Computed values

With LDA, we obtain for a (1 0 0)-oriented surface of BaAu2BiSb (P4/nmm) (4.9 Å thin film) a workfunction of 3.31 eV.

Calculations on YbHCl (P4/nmm) with r²SCAN yield a vibrational Helmholtz free energy at 50 K of 76 meV/atom, a vibrational Helmholtz free energy at 100 K of 72 meV/atom, a vibrational Helmholtz free energy at 200 K of 56 meV/atom, a vibrational Helmholtz free energy at 298 K of 32 meV/atom, a vibrational Helmholtz free energy at 600 K of -76 meV/atom and a vibrational Helmholtz free energy at 1000 K of -271 meV/atom.

Calculations on Cs2NaTlF6 (Fm-3m) with r²SCAN yield a min. optical phonon freq. at Γ (imag. as negative) of 71.33 cm^-1, an ε∞ (isotropic average) of 2.367, a long-wavelength refractive index n∞ averaged over polarisation directions of 1.538 and a linear birefringence (e-ray index minus o-ray index) of 0.000.

Calculations on MnNi14Pt (Amm2) with r2SCAN with spin–orbit coupling yield a μ_orb of Mn (spins ∥ a) of 0.011 μB, a μ_orb of Pt (spins ∥ a) of 0.042 μB, a local orbital moment on Mn for spin quantisation along the c axis of 0.011 μB and a local orbital moment on Pt for spin quantisation along the c axis of 0.048 μB.

Calculations on F at the Te position in Sr2YAlTe5 (Cmc21) (4a site at x = 0, y = 0.5, z = 0.42, growth conditions giving the lowest defect formation energy) with r2SCAN+rVV10 with HSE06 band edges (remark: further charges may be stable) yield a formation energy in the +1 charge state with the Fermi level at the valence band maximum of 0.04 eV and a formation energy in the -1 charge state with the Fermi level at the valence band maximum of 3.35 eV.

Calculations on RbCdCo2Br8 (R-3) with r2SCAN+U+rVV10 yield a magnetic moment of 0.00 Bohr magnetons per atom.

Calculations on Zr2CoRh (Pmc21) with r²SCAN yield a DOS at the Fermi level of 0.47 per eV per atom.

Calculations on Mg5CrRh6 (Immm) with r²SCAN yield a maximum spin moment within an atomic sphere of 2.61 μB.

With r²SCAN, we obtain for BaAu2P2 (I4/mmm) (on the lattice of BaCu2P2) a calculated VBM–CBM gap of 0.00 eV.

With r²SCAN, we obtain for CuScSnSe3 (Pnma) an average Bader charge of Cu of 0.39 e, an average Bader charge of Sc of 1.77 e, an average Bader charge of Sn of 0.95 e and an average Bader charge of Se of -1.04 e.

Calculations on Cr3B4 (Immm) with r²SCAN yield a ρ_calc of 5.76 g/cm³, a signed distance to the hull of all other phases (positive above) of 10 meV/atom, a cohesion energy of 5.39 eV atom⁻¹ and a density of states at the Fermi level of 0.43 per eV per atom. In the lab, it shows a density of 5.76 g/cm³ (theoretical density).

With r2SCAN with HSE06 band edges, we obtain for N on O's site in YVO4 (I41/amd) (in the growth that favours it most) (remark: further charges may be stable) a ΔHf (EF = E_VBM + Eg/2) of 2.92 eV.

Calculations on ordered Rb0.5K0.5CuH2 (F-43m) with r2SCAN-L yield a conduction-band effective mass of 0.25 m₀.

With r²SCAN, we obtain for CuNi3Se6 (R3) an enthalpy of formation of -0.24 eV atom⁻¹.

With r²SCAN, we obtain for HfZrCoNi (Amm2) an elastic constant C11 of 204 GPa, an elastic constant C12 of 110 GPa, an elastic constant C13 of 137 GPa, an elastic constant C22 of 196 GPa, an elastic constant C23 of 114 GPa and an elastic constant C33 of 217 GPa.

With r²SCAN, we obtain for Ti4Ir7Si6 (Im-3m) an imaginary part of the interband dielectric function at 0.5 eV of 2.2, an imaginary part of the interband dielectric function at 0.75 eV of 2.3, an imaginary part of the interband dielectric function at 1 eV of 12, an imaginary part of the interband dielectric function at 1.25 eV of 27, an imaginary part of the interband dielectric function at 1.5 eV of 15 and an imaginary part of the interband dielectric function at 2 eV of 28.

Calculations on SrMg2ZnGa (I4mm) with LDA (remark: doubtful: it includes the strain energy of another functional's geometry) yield an enthalpy of formation of -0.25 eV atom⁻¹.

With PET-OMat-S (machine-learned potential), we obtain for calcium molybdenum oxide (P2/c) a V/N of 13.4 Å³/atom. Experimentally, CaMoO4 (I41/a) has a volume of 12.99 Å³/atom (298 K, diffraction).

Calculations on lanthanum orthoarsenate (I41/amd) with r²SCAN yield a V/N of 15.0 Å³/atom.

Calculations on Cu6ZrWS8 (F-43m) (T/K = 300) with r²SCAN yield a frequency ω at which the normalized cumulative κL reaches 50% of 34 cm^-1 and a frequency ω at which the normalized cumulative κL reaches 90% of 62 cm^-1.

With r²SCAN, we obtain for YGe (Cmcm) a principal EFG component Vzz at the Ge site of -11.2 ×10²¹ V/m², a quadrupole asymmetry parameter for germanium of 0.31, an absolute value of eQV_zz/h at the germanium nucleus of 53.0 MHz and a frequency of the uppermost Ge NQR line of 8.77 MHz.

With r²SCAN, we obtain for TbCuB5O10 (Ibam) a one-dimensional r.m.s. amplitude of vibration of terbium atoms at 0 K of 0.031 Å, a one-dimensional r.m.s. amplitude of vibration of copper atoms at 0 K of 0.041 Å, a one-dimensional r.m.s. amplitude of vibration of boron atoms at 0 K of 0.051 Å and a one-dimensional r.m.s. amplitude of vibration of oxygen atoms at 0 K of 0.056 Å.

With HSE06, we obtain for Hf2IrPd (Fm-3m) (in the unit cell of Hf2MnPd) a min. optical phonon freq. at Γ (imag. as negative) of 71.81 cm^-1.

Calculations on La6Sb2TeSe3 (C2/m) with r2SCAN+rVV10 (remark: metallic, and in good metals electrons carry most of the heat) yield a ratio of bulk modulus to shear modulus of 1.86, a speed of sound (longitudinal) of 4.22 km/s, a vt of 2.36 km/s, a mean acoustic wave velocity of 2.63 km/s, a Debye temperature θD of 248 K and a minimum lattice thermal conductivity κ_min of 0.50 W m-1 K-1.